{"compound": "Y3GaTe2", "space_group": "Immm", "method": "r2SCAN+rVV10", "stiffness coefficient c11 [GPa]": 90.8, "stiffness coefficient c12 [GPa]": 20.9, "stiffness coefficient c13 [GPa]": 62.8, "stiffness coefficient c22 [GPa]": 165, "stiffness coefficient c23 [GPa]": 18.9, "stiffness coefficient c33 [GPa]": 107}
{"compound": "InGa2Sb2As", "space_group": "Cmc2_1", "method": "r2SCAN+rVV10", "D_calc [g/cm³]": 5.62, "energy relative to the most stable decomposition products [meV atom⁻¹]": 32, "atomisation energy per atom [eV/atom]": 3.14}
{"compound": "Ba6OSe3S2", "space_group": "C2/m", "method": "r2SCAN+rVV10", "valence-band separation Ev1 − Ev2 [eV]": 0.00}
{"compound": "Sr3TaAs3O", "space_group": "Pnma", "system": "(001) surface", "method": "r²SCAN", "specific surface energy [J/m²]": 0.39}
{"compound": "Ca2AcUO6", "space_group": "R3", "method": "r2SCAN+U", "saturation magnetic polarisation Js [T]": 0.073}
{"compound": "SrTiN2", "space_group": "P4/nmm", "method": "HSE06", "calculated band gap [eV]": 1.96, "observed": "band gap 1.63 eV (polycrystal, optical absorption edge)"}
{"compound": "HfZr2Ru5Si2", "space_group": "P4/mbm", "method": "r²SCAN", "calculated band-gap energy (incl. SOC) [eV]": 0.00}
{"compound": "Cs3Rb2NaAs2", "space_group": "P3m1", "method": "r2SCAN+rVV10", "energy above the convex hull [meV atom⁻¹]": 63, "atomisation energy per atom [eV/atom]": 1.81, "D_calc [g/cm³]": 3.62}
{"compound": "ErAs(100) (Fm-3m) on top of WS2(0001) (P6_3/mmc)", "method": "r2SCAN+rVV10", "remark": "this method failed a lab check: work of separation", "separation work [J/m²]": 0.39}
{"compound": "Ta(110) (Im-3m) on top of Ba3V2O8(01-12) (R-3m)", "method": "r2SCAN+rVV10", "shortest film–substrate distance [Å]": 2.02, "interfacial dipole [eV]": 2.63}
{"compound": "TiNiPdIn", "space_group": "F-43m", "method": "r²SCAN", "lightness in the CIE L*a*b* color space": 75, "a* coordinate in CIELAB color space": 1, "CIELAB b*": -2, "CIELAB chroma": 2}
{"compound": "Zr2ScFe2Cu", "space_group": "I4mm", "method": "WC", "DOS within ~0.4 eV of EF [states/eV per atom]": 0.766}
{"compound": "Rb3PbF7", "space_group": "Cm", "method": "r²SCAN", "me* [m0]": 1.20}
{"compound": "Mg2VO4", "space_group": "Fd-3m", "method": "LDA", "DOS within ~0.4 eV of EF [states/eV per atom]": 0.378, "spin polarization near EF [%]": 97.54, "largest local spin magnetic moment μ_spin [Bohr magnetons]": 0.925}
{"compound": "TiTaCo6", "space_group": "Fm-3m", "system": "double counting: fixed, bands: pbesol, kelvin: 600", "method": "PBEsol+DMFT at 600 K with a fixed double counting", "DMFT magnetic-ion character of the band-edge states (lesser of the two edge values, 0 if there is no gap or a broad band defines it) [%]": 0.00}
{"compound": "Ni3Sn-type ZrNi3", "method": "r²SCAN", "average volume per atom [Å^3/atom]": 12.8, "observed": "volume 13.27 Å³/atom (diffraction)"}